| Formula | Space group | System | Functional | Remark | Highest zone-center phonon frequency [cm⁻¹] | expt. |
|---|---|---|---|---|---|---|
| rhombohedral lithium nitrate (LiNO3) | R-3c | under uniaxial strain of +1% in the [1-100] direction | DFT-PBEsol | without LO-TO splitting | 1410 | unstrained LiNO3 (R-3c): highest zone-centre phonon = 1385 cm⁻¹ (single crystal, polarized Raman spectroscopy) |
| tetragonal W6NbTa | P4/mmm | - | DFT-PBEsol | without LO-TO splitting | 255 | - |